{"formula": "W₂BC₂", "sg": "#44", "xc": "revTPSS", "calculated band gap [eV]": 0.0}
{"formula": "Cu₂Zn₃HgB₂Se₈", "sg": "#5", "xc": "evGW0@r2SCAN", "calculated band gap [eV]": 1.4}
{"formula": "AsSeCl", "sg": "#12", "case": "at 3 GPa", "xc": "DD-PBE0", "calculated band gap [eV]": 1.4}
{"formula": "Cu₂CoSeO₆", "sg": "#2", "xc": "HSE06", "calculated band gap [eV]": 2.0}
{"formula": "N (nitrogen)", "sg": "#15", "case": "at 6 GPa", "xc": "BEEF-vdW", "calculated band gap [eV]": 6.7, "lab value": "N2 (Pa-3): optical gap = 8.5 eV (film, 6 K, VUV absorption)"}
{"formula": "SiP₄Se₈", "sg": "#216", "xc": "HSE06", "calculated band gap [eV]": 0.7}
{"formula": "BaAl2Ti2O8", "sg": "P-3", "xc": "HSE06", "calculated band gap [eV]": 6.6}
{"formula": "Gd₄Mo₄O₁₁", "sg": "#55", "xc": "HSE06", "calculated band gap [eV]": 0.8}
{"formula": "Fe2Pd3Ni3", "sg": "Pmmm", "xc": "HISS", "calculated band gap [eV]": 0.0}
{"formula": "MgAg₂SnTe₄", "sg": "#111", "xc": "PBEsol", "calculated band gap [eV]": 0.0}
{"formula": "In (indium)", "sg": "#70", "xc": "r2SCAN", "calculated band gap [eV]": 0.0, "lab value": "In (I4/mmm): band gap = 0 eV (a metal, no gap)"}
{"formula": "Ca₂(SO₃)(SO₄)", "sg": "#2", "xc": "HSE06", "calculated band gap [eV]": 6.4}
{"formula": "Ba₂Sc₂O₅", "sg": "#123", "case": "at 3 GPa", "xc": "DD-PBE0", "calculated band gap [eV]": 3.6}
{"formula": "Sr₄Pd₄Si", "sg": "#86", "xc": "r2SCAN", "calculated band gap [eV]": 0.0}
{"formula": "Ta₃ReS₆Se₂", "sg": "#44", "case": "-1.5% biaxial strain in the (010) plane", "xc": "r2SCAN+D3(BJ)", "calculated band gap [eV]": 0.0}
{"formula": "ZnN₂H₄Te", "sg": "#4", "xc": "HSE06", "calculated band gap [eV]": 3.4}